Simulation summary

In the lab, ZnMoO4 (P-1) shows a volume of 14.27 Å³/atom (diffraction). Within r2SCAN, zinc molybdate [#13] is found to have an atomic volume of 10.9 Å^3/atom.

Within r2SCAN+U, Ba₃NiRuIrO₉ [#164] is found to have a ρλ along the worst axis of 751 ×10⁻¹⁶ Ω m² and a current spin polarisation P of 100 %.

Within r2SCAN, C2HN3 [Cmc21] (at 600 K) is found to have a lattice thermal conductivity κ_L of 49 W/(m K), a lattice thermal diffusivity of 10 mm²/s and a volumetric heat capacity at constant volume of 4.74 MJ/(m³ K).

Within r2SCAN+rVV10, cubic GeTe(100) on BiOI(001) is found to have a work of separation of 0.38 J/m2 and a d_min (film–substrate) of 3.53 angstrom.

Within SCAN, MnTaMoIr [F-43m] (remark: doubtful) is found to have a net magnetic moment μ of 0.77 Bohr magnetons per atom.

PbGa2I6 [R3] was studied in HSE06, where its calculated minimum vertical gap between the valence and conduction bands equals 2.88 eV.

DyAgSe₂ [#109] was studied in r2SCAN, where its average QTAIM charge of Ag equals 0.39 e, its average QTAIM charge of Dy equals 1.92 e and its average QTAIM charge of Se equals -1.15 e.

Nitrogen on the sulfur site (N_S) in Ba₂BiInS₅ [#36] (4a (0, 0.04, 0.63)) was studied in DD-RSH-CAM, where its (0/+) defect level above the top of the valence band equals 0.49 eV, its donor ionization energy (0/+) equals 2.11 eV, its acceptor ionization energy (−/0) equals 0.76 eV and its (−/0) defect level below the bottom of the conduction band equals 1.84 eV.

Within r2SCAN, Ti₃Co₂In₃ [#189] is found to have a formation energy per atom of -0.28 eV per atom.

AcZnGeI [#166] was studied in r2SCAN+rVV10, where its VB1–VB2 splitting equals 0.00 eV.

delafossite PtCoO₂ ((0001) biaxial strain, ε = +1.2%) was studied in PBEsol (remark: doubtful: the average over energy may be far from the value at the Fermi level itself, and can even change the other way), where its density of states within about 0.2 eV of the Fermi energy equals 0.151 states/eV per atom.

BaBiSbO₆ [#149] (fixed BaBiAsO₆ cell) was studied in r2SCAN, where its lowest zone-center optical phonon frequency (negative if imaginary) equals 102.7 cm-1, its relative permittivity ε_r (electronic contribution, averaged over directions) equals 3.548, its n_∞ (orientational average) equals 1.884 and its refractive index difference n_e − n_o equals -0.165.

Within PBEsol, selenium on the tellurium site (Se_Te) (next to 3 Cr and 1 Mn) in Cr₃Mn₃Te₈ [#166] (1 in every 16 substituted) is found to have a density of states within about 0.4 eV of the Fermi energy of 0.713 states/eV per atom, an electron spin polarization in an energy window around E_F of -26.43 %, a total spin moment m_s of the cell of 44.74 μ_B and a max. atomic spin moment m_s of 4.079 μ_B.

Within r2SCAN, BaSr3Be4F16 [Pm] is found to have a formation energy per atom of -3.92 eV per atom.

Within r2SCAN+rVV10, MgCu₂(100) on V₃S(110) is found to have a work of separation of 2.59 J/m2, a d_min (film–substrate) of 2.36 angstrom and a contact potential difference Φ(MgCu₂) − Φ(V₃S) of 0.76 eV.

Within r2SCAN+rVV10, Sn4OS3 [Pmn21] is found to have a b-axis electron effective mass of 0.24 mₑ, an electron effective mass m_e* along the a direction of 1.1 mₑ and an effective electron mass in the c direction of 3.0 mₑ.